Crystal; Symmetry; System; Theory; Remark; Result; experimental value
Zn8Si18O41(BO3)2; P1; -; r²SCAN; -; "shear modulus 35 GPa; Young's modulus 80 GPa"; -
a-Al25.9B8.5Zr6.1O51.2N8.3; -; -; r2SCAN+rVV10; a learned potential made the glass; "harmonic heat capacity (500 K) 0.891 J/(g K); harmonic heat capacity (600 K) 0.943 J/(g K)"; -
BiZnO2F; P21/m; -; r2SCAN+rVV10; -; "shear modulus 26.3 GPa; Young's modulus 67.7 GPa; Poisson ratio 0.29; density 7.55 g/cm³; hydrostatic bulk modulus 36.4 GPa; universal anisotropy index 5.4"; -
ZrO2; -; sheet; LDA; -; ionization potential 8.2 eV; -
Na2LaAtO6; R-3; -; r²SCAN; -; "electron mass (in the ab plane) 0.87 m_e; electron mass (along c) 0.82 m_e"; -
GaAs; P42/mnm; -; GFN1-xTB (tight binding); -; volume 25 Å³/atom; GaAs (F-43m): volume = 22.59 Å³/atom (diffraction)
BaLaTeS; C2/m; -; r²SCAN; -; volume 33 Å³/atom; -
CuGaC4N4; P-43m; +0.75% uniaxial strain along [111]; HSE06+BSE; -; "binding energy of the lowest direct exciton 1.718 eV; energy of the lowest bright exciton 3.150 eV; refractive index at 589 nm with excitons 1.888"; -